CsKO₂Cl (No. 8) by DFT (r2SCAN) → lattice parameter a 7.455 Å, length of lattice vector b 4.780 Å, length of lattice vector c 7.951 Å, mass density 2.925 g cm⁻³, avg. NN distance rNN 2.337 Å, average distance from K to its 7 nearest neighbors 2.967 Å
MgCu2-type ScNi₂ by B3LYP → lattice parameter a 6.924 Å; vs measured: a = 6.906 Å (diffraction)
La₂BiO₅ (No. 5), N_O defect (site 2 of 5), on 1 of 20 sublattice sites by hybrid DFT (HSE06) → lattice parameter a 5.669 Å, length of lattice vector b 17.09 Å, length of lattice vector c 5.590 Å, average of the 4 shortest interatomic distances from the doping site 2.433 Å, ΔV_atom/V_atom 0.598 %
Pb₂ZrSnO₆ (No. 25), (001) biaxial strain, ε = +2% by hybrid DFT (HSE06) → lattice parameter a 4.209 Å, length of lattice vector b 5.921 Å, length of lattice vector c 5.811 Å, mass density 8.260 g cm⁻³, avg. NN distance rNN 2.108 Å, smallest first-neighbour distance of tin 2.021 Å
MgHfIr₂ (No. 123) by DFT (r2SCAN) → lattice parameter a 3.222 Å, length of lattice vector c 6.199 Å, mass density 15.15 g cm⁻³, avg. NN distance rNN 2.755 Å, separation of the closest pair of atoms 2.754 Å
TiWTaC₃ (No. 156) by DFT (r2SCAN) → lattice parameter a 3.101 Å, length of lattice vector c 7.587 Å, mass density 11.79 g cm⁻³, avg. NN distance rNN 2.185 Å
NaCl-type dysprosium monoarsenide by DFT (LDA) → lattice parameter a 5.674 Å; vs measured: a = 5.794 Å (NaCl type)
Rb₂AgCl₇ (No. 12) by DFT (r2SCAN) → lattice parameter a 11.62 Å, length of lattice vector b 6.920 Å, length of lattice vector c 8.706 Å
Pd₃Cu₃Ga₂ (No. 47) by DFT (r2SCAN) → lattice parameter a 3.832 Å, length of lattice vector b 3.911 Å, length of lattice vector c 7.154 Å, mass density 10.06 g cm⁻³, avg. NN distance rNN 2.611 Å
Ni3SnN (Pm-3m) by DFT (r2SCAN) → lattice parameter a 3.867 Å, mass density 8.868 g cm⁻³, avg. NN distance rNN 2.094 Å, average distance from Ni to its 2 nearest neighbors 1.933 Å
GeC (germanium carbide) (No. 194), under uniaxial strain of -1.2% in the [0001] direction by r2SCAN+rVV10 → lattice parameter a 3.215 Å, mass density 4.411 g cm⁻³, avg. NN distance rNN 1.856 Å, smallest first-neighbour distance of carbon 1.856 Å, d_max from C to its first coordination shell 1.856 Å, average transverse strain 0.002 %
AgCuIn (No. 107) by DFT (r2SCAN) → lattice parameter a 3.276 Å, length of lattice vector c 9.400 Å, mass density 9.421 g cm⁻³, avg. NN distance rNN 2.729 Å, smallest first-neighbour distance of indium 2.770 Å, d_max from In to its first coordination shell 3.276 Å